* amorphous Hf47Ti29Lu24 oxide: r2SCAN+rVV10 (remark: a learned potential made the glass) harmonic cV at 100 K 0.133 J/(g K), harmonic cV at 150 K 0.200 J/(g K), harmonic cV at 200 K 0.253 J/(g K), harmonic cV at 250 K 0.292 J/(g K), harmonic cV at room temperature 0.321 J/(g K), harmonic cV at 400 K 0.358 J/(g K)
* AlNaTe2 (C2): PET-OMat-S (machine-learned potential) min. optical phonon freq. at Γ (imag. as negative) 41.30 cm-1
* NiTi2 (I4/mmm): DFT-r2SCAN volume 14.4 Å³ per atom; vs observed: NiTi2 (Fd-3m): volume 15.11 Å³/atom (diffraction)
* InPt6V (P4/mmm): DFT-r2SCAN V 3d orbital occupancy per atom 3.7, V 3d-band center vs. EF (occupied states) -2.36 eV, Pt 5d orbital occupancy per atom 9.0, Pt 5d-band center vs. EF (occupied states) -3.57 eV, In 5s orbital occupancy per atom 1.2, In 5s-band center vs. EF (occupied states) -6.51 eV
* Ge5P12Te5 (Pm): r2SCAN+rVV10 net magnetic moment μ 0.00 μB/atom
* GaNiGe (R-3m): DFT-r2SCAN bulk modulus B0 120 GPa
* ZnCu16Sr2 (R3m): DFT-r2SCAN dNN(Cu–Zn) 2.41 Å, Cu–Cu nearest-neighbor distance 2.45 Å, dNN(Sr–Cu) 3.09 Å
* AgPd9Y2 (P4/mmm): DFT-r2SCAN λ_dip (reflectance) 630 nm, dip reflectivity R_dip 45 %
* In2Ni6N (Fm-3m), neutral vacancy on the indium sublattice, 36-atom host supercell, chemical potentials taken from the elemental phases: DFT (LDA) (remark: doubtful: it includes the strain energy of another functional's geometry) defect formation energy 2.57 eV
* NiGa (P213), (110) surface, no spin: DFT-PBEsol specific surface energy 1.83 J/m²
* 4H-stannic selenide: r2SCAN+rVV10 me* in the ab plane 0.29 mₑ, effective mass of electrons along the crystallographic c axis 0.37 mₑ; vs observed: SnSe2 (P-3m1): electron mass 0.4 m_e (single crystal, effective mass, n-type, uncertainty 0.2); SnSe2 (trigonal, P-3m1): electron mass 2.9 m_e (density-of-states)
* FeCaF5(001) surface (P21/c), a half layer of F termination above F, Fe, F, F, F, 2 Ca, F, F, F, Fe, F, 2 F and F, from the bulk band edges: r2SCAN+U surface electron affinity (EA) 4.80 eV
* RuB2 deposited on Si(110): DFT-r2SCAN interfacial energy 0.91 J/m²
* Sc2CdO4 (Fd-3m): DD-RSH-CAM with spin-orbit coupling calculated smallest vertical gap relative to the band gap Eg, both from DD-RSH-CAM 0.00 eV
* Y2RhPt (Fm-3m): DFT-r2SCAN abs. cross section per particle volume (small sphere in water, 400–700 nm) 28 μm²/μm³, abs. cross section per particle volume (small sphere in water, 700–1350 nm) 5.7 μm²/μm³
* pyrite-type tin(IV) oxide, T = 600 K: DFT-r2SCAN median mean free path of heat-carrying phonons 20 nm, median vg of heat-carrying phonons 3.4 km s⁻¹, median relaxation time τ of the heat carriers 5.4 ps